NaCa5Nb6O19 (space group P21, monoclinic)
functional: r²SCAN
average volume per atom: 13.0 Å^3/atom

VCrAlC (space group P-6m2, hexagonal)
functional: r²SCAN
logarithmic derivative of the magnetic moment with respect to volume: 2.45
K: 168 GPa
expt.: VCrAlC (MAX 211, P63/mmc): bulk modulus 219 GPa (anvil cell compression)

K3NaTh2O6 (space group C2/c, monoclinic)
functional: r²SCAN
average K Bader charge: 0.82 e
average Na Bader charge: 0.87 e
average Th Bader charge: 2.63 e
average O Bader charge: -1.43 e

NH4VO(PO4)·H2O (space group P21)
functional: r2SCAN+U+rVV10
T_C: 1.9 K
MFA critical temperature T_c: 5.2 K
Θ_CW: 5.2 K
energy width of the spin-wave spectrum: 4.0 meV
D_sw: 2.6 meV Å²
exchange stiffness constant: 0.01 pJ/m

NH5FeP3O10 (space group C2/c, monoclinic)
functional: r2SCAN+U
separation of the two highest valence bands in the VBM spin channel: 0.05 eV

NaCa4(BO3)3 (space group Ama2, orthorhombic), conduction-band electrons
functional: r2SCAN+SOC
peak τ-scaled power factor σS²/τ at 300 K: 3.1 ×10¹⁰ W/(m K² s)
peak τ-scaled power factor σS²/τ at 600 K: 8.8 ×10¹⁰ W/(m K² s)
peak τ-scaled power factor σS²/τ at 900 K: 15 ×10¹⁰ W/(m K² s)

Sr3AgZn3 (space group C2/m)
functional: r²SCAN
strontium 4d density of states at the Fermi energy per eV per strontium atom: 0.90
silver 4d density of states at the Fermi energy per eV per silver atom: 0.032
zinc 3d density of states at the Fermi energy per eV per zinc atom: 0.005

SrMgSbF (space group P4/nmm, tetragonal)
functional: r²SCAN
root-mean-square displacement of strontium along the c axis at 298 K: 0.119 angstrom
rms vibrational amplitude of strontium in a direction perpendicular to c at 298 K: 0.105 angstrom
root-mean-square displacement of magnesium along the c axis at 298 K: 0.124 angstrom
rms vibrational amplitude of magnesium in a direction perpendicular to c at 298 K: 0.099 angstrom
root-mean-square displacement of antimony along the c axis at 298 K: 0.102 angstrom
rms vibrational amplitude of antimony in a direction perpendicular to c at 298 K: 0.097 angstrom

V4Mo2O13 (space group P1, triclinic)
functional: r2SCAN+U
stiffness coefficient c44: 45.1 GPa
stiffness coefficient c55: 43.9 GPa
stiffness coefficient c66: 65.3 GPa
stiffness coefficient c14: -2.5 GPa
stiffness coefficient c15: -7.7 GPa
stiffness coefficient c16: 14.3 GPa

LaAgPb (space group P63mc), holes
functional: r2SCAN+SOC
remark: The undoped crystal's own electrons and holes change the coefficient by 10 μV/K or more up to 10²⁰ per cm³ at 300 K, up to 10²⁰ at 600 K and up to 10²⁰ at 900 K, and the second set's often at heavier doping and lower temperature too. Those values, of which some even have their sign reversed, hang on the overlap, and on giving electrons and holes the same relaxation time. r2SCAN can close a real gap
Seebeck coefficient α for a doping density of 1e+18/cm³ at 600 K: -43 μV K⁻¹
Seebeck coefficient α for a doping density of 1e+19/cm³ at 600 K: -41 μV K⁻¹
Seebeck coefficient α for a doping density of 1e+20/cm³ at 600 K: -17 μV K⁻¹
Seebeck coefficient α for a doping density of 1e+21/cm³ at 600 K: 52 μV K⁻¹

CrNi4Rh (space group P-1, triclinic)
functional: r²SCAN
highest spin moment in any atom-centred sphere: 2.58 μB

Ba2MnAs2 (space group Ibam, orthorhombic), temperature: 300 K
functional: r2SCAN+rVV10
lattice thermal conductivity: 1.9 W/m·K
lattice thermal conductivity κ_l in the absence of isotopic disorder: 1.9 W/m·K
κ_ph with boundary scattering for 100 nm grains: 1.4 W/m·K
thermal diffusivity of the lattice: 1.4 mm²/s
C_V per unit volume: 1.32 MJ/(m³ K)
heat-capacity-weighted mean anharmonic linewidth relative to frequency (%): 2.0

LaFeN3 (space group C2/m, monoclinic)
functional: r²SCAN
ratio of bulk to shear moduli (K/G): 4.87
longitudinal sound velocity: 4.70 km s⁻¹
transverse speed of sound: 1.89 km s⁻¹
mean sound velocity v_m: 2.14 km s⁻¹
Debye temperature (Θ_D): 253 K
minimum phonon thermal conductivity: 0.74 W/m·K

AgZn2GaSe4 (space group I-42m, tetragonal), Se vacancy, in the growth regime where the defect forms most readily
functional: r2SCAN with HSE06 band edges
defect formation energy at the valence band maximum (q = +2): 0.73 eV
defect formation energy at the valence band maximum (q = 0): 2.15 eV
defect formation energy at the valence band maximum (q = -1): 4.07 eV
defect formation energy at the valence band maximum (q = -2): 6.06 eV

LiAgAl2Te4 (space group I-4, tetragonal)
functional: HSE
ΔH_f: -0.68 eV/atom

SrOs2F11 (space group I4/mcm, tetragonal)
functional: r²SCAN
main component V_zz of the EFG tensor at Sr: 3.17 ×10²¹ V/m²
asymmetry parameter of the electric field gradient at Sr: 0.00
modulus of the strontium nuclear quadrupole coupling e²Qq/h: 23.3 MHz
highest pure quadrupole resonance frequency of strontium: 3.89 MHz

Ba2GeSe2S2 (space group P21/m, monoclinic), temperature: 600 K
functional: r2SCAN+rVV10
κ_L ∥ a (within one 100 nm grain): 0.52 W/m·K
b-axis lattice thermal conductivity of a single 100 nm grain: 0.65 W/m·K
κ_L along c in a single 100 nm grain: 0.61 W/m·K

Cu2GeS3 (space group Imm2, orthorhombic), biaxially strained by +4.5% in the (100) plane, cell otherwise fixed
functional: HSE
remark: doubtful
calculated band-gap energy: 0.56 eV
expt.: unstrained Cu2GeS3 (Cc): band gap 1.59 eV (exciton photoluminescence)

GdScH2Br4 (space group P-6m2, hexagonal)
functional: r2SCAN+rVV10
magnetic moment per atom: 0.00 μB per atom

K2AsS3 (space group C2/m)
functional: r2SCAN+rVV10 shifted to the HSE06 gap
absorption threshold for vertical transitions at α = 1 μm⁻¹: 3.10 eV
calculated excess of the optical onset over the energy gap: 0.07 eV
absorption threshold for vertical transitions at α = 10 μm⁻¹: 3.25 eV
direct absorption coefficient at 589 nm: 0.00 per μm
ideal PCE at 0.5 μm absorber thickness (direct transitions only): 3.2 %

In(110) grown on Ir(100), lattice match 3
functional: r2SCAN+rVV10
separation work: 3.81 J/m^2
shortest nearest-neighbor distance across the interface: 2.69 angstrom
contact potential difference Φ(In) − Φ(Ir): -1.62 eV

SrTiGe2O7 (space group C2), at 300 K
functional: r²SCAN
frequency at 50% cumulative lattice thermal conductivity for 100 nm grains: 96 1/cm
frequency at 90% cumulative lattice thermal conductivity for 100 nm grains: 309 1/cm

BaPt5Sn2 (space group Immm)
functional: r²SCAN
average volume per atom: 20.5 Å^3/atom

MgBe6C2N2 (space group R-3m, rhombohedral)
functional: AFQMC on cohesion (with the RPA's size correction)
atomisation energy per atom calculated with AFQMC: 4.94 eV/atom
ratio of the correlation contribution to the total cohesive energy: 28 %

K3Pb2NpS6 (space group C2/m, monoclinic)
functional: r2SCAN+rVV10
hole effective mass along b: 1.2 mₑ
a-axis hole mass m_h,a: 2.8 mₑ

RbNaMgSb (space group P4/nmm, tetragonal)
functional: r²SCAN
smallest principal plasma frequency ħω_p: 0.03 eV
ω_p,mid/ω_p,max (principal values): 1
solar-weighted absorptance of a planar surface: 67 %
plasmonic quality factor −ε_1/ε_2 at 555 nm: 0.00
R at 555 nm: 17 %

Cs2KAu3Bi2 (space group R-3m, rhombohedral)
functional: r2SCAN+SOC
spin splitting of the valence band: 0.00 meV
valence-band spin-splitting coefficient α: 0.00 eV Å
conduction band spin-splitting energy: 0.00 meV
conduction-band spin-splitting coefficient α: 0.00 eV Å

BaGe2P2 (space group P42mc, tetragonal)
functional: r²SCAN
root-mean-square displacement of barium along the c axis at 298 K: 0.112 angstrom
rms vibrational amplitude of barium in a direction perpendicular to c at 298 K: 0.120 angstrom
root-mean-square displacement of germanium along the c axis at 298 K: 0.087 angstrom
rms vibrational amplitude of germanium in a direction perpendicular to c at 298 K: 0.088 angstrom
root-mean-square displacement of phosphorus along the c axis at 298 K: 0.103 angstrom
rms vibrational amplitude of phosphorus in a direction perpendicular to c at 298 K: 0.091 angstrom

PdAu6Sn (space group I4/mmm, tetragonal)
functional: PBEsol+DMFT
maximum long-time d-shell magnetic moment in the paramagnetic phase: 0.011 μB
highest instantaneous on-site magnetic moment of the d electrons: 0.647 μB
quasi-particle mass in units of the bare band mass: 1.003

La2YNi (space group P4mm, tetragonal), (110) face, 9.8 Å slab
functional: r²SCAN
⟨d_NN⟩: 2.811 angstrom
height difference between the highest and lowest nuclei in the film: 7.729 angstrom
shortest interatomic distance d_min: 2.630 angstrom

SrSn4Te5 (space group Immm, orthorhombic), free holes
functional: r2SCAN+SOC
remark: The undoped crystal's own electrons and holes change the coefficient by 10 μV/K or more up to 10¹⁸ per cm³ at 600 K and up to 10¹⁹ at 900 K, and the second set's often at heavier doping and lower temperature too. Those values hang on the gap, and on giving electrons and holes the same relaxation time. r2SCAN usually makes a gap too narrow. HSE06 gives these bands a gap of 0.48 eV
Seebeck coefficient α for a doping density of 1e+18/cm³ at 600 K: 324 μV K⁻¹
Seebeck coefficient α for a doping density of 1e+19/cm³ at 600 K: 257 μV K⁻¹
Seebeck coefficient α for a doping density of 1e+20/cm³ at 600 K: 160 μV K⁻¹
Seebeck coefficient α for a doping density of 1e+21/cm³ at 600 K: 58 μV K⁻¹

BaSrTi2O6 (space group Fm-3m, cubic)
functional: GGA-PBE
average volume per atom: 12.6 Å^3/atom